Computed values

TiN contact on Si (111)
functional: r2SCAN
interface energy: 2.05 J m⁻²

Zr3Ta2Ge3 in P63/mcm
functional: r2SCAN
average imaginary part of the interband relative permittivity (800–2500 nm): 31

elpasolite cesium silver indium chloride
functional: r2SCAN
volume per atom: 29.1 Å³ per atom
expt.: volume 28.68 Å³/atom (213 K, diffraction)

Mo2 Si6 Ti1 in C222
functional: r2SCAN
interband part of Im ε(ω) at a photon energy of 3 eV: 19
interband part of Im ε(ω) at a photon energy of 5 eV: 23

Cu1 Sr1 (110) in Pm$\bar{3}$m
functional: r2SCAN
remark: on (110), N next to Sr, H to Cu and Sr
r2SCAN NH$_{3}$(g) dissociative chemisorption barrier: 0.07 eV
r²SCAN barrier height ΔE‡ for dissociating adsorbed NH$_{3}$: 0.78 eV
NH$_{3}$ dissociation TS energy (r2SCAN): 0.07 eV
DFT-r2SCAN energy of side-by-side NH$_{3}$ dissociation products: -1.59 eV

Bi3SbO2S4 in Cm
functional: r2SCAN
volume per atom: 22.7 Å³ per atom

Ni3Rh13 in Amm2
functional: r2SCAN
magnetization M: 0.00 μB/atom

CuAuSeS3 in P21/m
functional: r2SCAN
shear elastic modulus: 26.0 GPa
Young's modulus of elasticity: 65.0 GPa
Poisson's ratio: 0.25
calculated density: 5.93 g cm⁻³
B: 35.1 GPa
universal anisotropy factor A$_{U}$: 2.3

ordered In$_{0.75}$Ga$_{0.25}$P in P$\bar{4}$3m, Si$_{\mathrm{Ga}}$ center, at the defect's most favorable μ limit
functional: r2SCAN with HSE06 band edges
defect formation energy at mid-gap: 0.03 eV

La3CuO6 in P2/m
functional: r2SCAN
K/G: 2.41
longitudinal speed of sound: 5.57 km/s
shear-wave speed c$_{s}$: 2.88 km/s
average sound speed v$_{avg}$: 3.22 km/s
Debye temperature: 390 K
minimum lattice thermal conductivity: 1.0 W/m·K

B3 N2 P1 in Imm2, +3.6% biaxial (100) strain at constant perpendicular cell length
functional: BLYP
computed minimum direct energy gap: 1.188 eV

Sc2RuIr in P4/mmm
functional: r2SCAN
computed VBM–CBM gap: 0.00 eV

(VO)$_{2}$P$_{2}$O$_{7}$ (VPP) in Pbcn
functional: r2SCAN+U
square root of the per-axis mean-square displacement (MSD) of V at 298 K: 0.063 Å
square root of the per-axis mean-square displacement (MSD) of P at 298 K: 0.063 Å
square root of the per-axis mean-square displacement (MSD) of O at 298 K: 0.088 Å

Co2 Ni3 in C2/m
functional: MS0
DOS near E$_{F}$ (about ±0.2 eV): 0.690 states/eV per atom
spin polarization ratio near the Fermi energy: -58.27 %
largest local magnetic moment (spin contribution): 1.901 μ_B

Al1 Cu6 Mo1 in P4/mmm
functional: PBEsol
frequency of the lowest Γ-point optical mode (negative values denote imaginary frequencies): -56.71 cm^-1

Al1 Ca1 N1 Y2 in P4/mmm
functional: r2SCAN
Ca 3d partial density of states at the Fermi level per eV per Ca atom: 0.081
Y 4d partial density of states at the Fermi level per eV per Y atom: 0.16
Al 3p partial density of states at the Fermi level per eV per Al atom: 0.11
N 2p partial density of states at the Fermi level per eV per N atom: 0.003

V6GaAl2 in P-1
functional: r2SCAN
DOS at E$_{F}$: 0.79 per eV per atom

As1 Ru1 Sb1 (100) in Pmn2$_{1}$, outermost layer As1 Ru1 Sb1, subsurface As1 Ru1 Sb1
functional: r2SCAN
isotropic surface stress f (tensile positive): 1.0 N/m

Na2Ca2(CO3)3 in Amm2, at 300 K
functional: r2SCAN
phonon thermal conductivity in the b direction inside one 100 nm grain: 1.6 W/m·K
c-axis κ$_{ph}$ within one 100 nm crystallite: 1.3 W/m·K

Bi2 O7 Sr2 in Imma, V$_{\mathrm{Sr}}$ center, Wyckoff 4c, x = 0.25, y = 0.25, z = 0.25, at equilibrium with the competing phases the host would decompose into
functional: r2SCAN with HSE06 band edges
defect formation energy at the valence band maximum (q = +3): 1.70 eV
defect formation energy at the valence band maximum (q = +2): 1.87 eV
defect formation energy at the valence band maximum (q = +1): 2.92 eV
defect formation energy at the valence band maximum (q = -2): 7.05 eV

K1 O2 Tl1 in P6$_{3}$/mmc
functional: r2SCAN
volume per atom: 15.7 Å³ per atom

MgHgTe2 in I-42d, Te on Hg's site
functional: r2SCAN+rVV10 with HSE06 band edges
remark: further charges may be stable
free-to-bound emission linewidth at 300 K (electron capture in charge state +1): 0.37 eV

N4 Sr4 Zr1 in P$\bar{1}$, spin-unpolarized
functional: r2SCAN
formation energy: -1.13 eV per atom

LuPO$_{4}$ (110) covered by MgAl$_{2}$O$_{4}$ (111)
functional: r2SCAN+rVV10 with HSE06 band edges
valence-band offset (MgAl$_{2}$O$_{4}$ minus LuPO$_{4}$): 2.61 eV
conduction-band offset (MgAl$_{2}$O$_{4}$ minus LuPO$_{4}$): 1.59 eV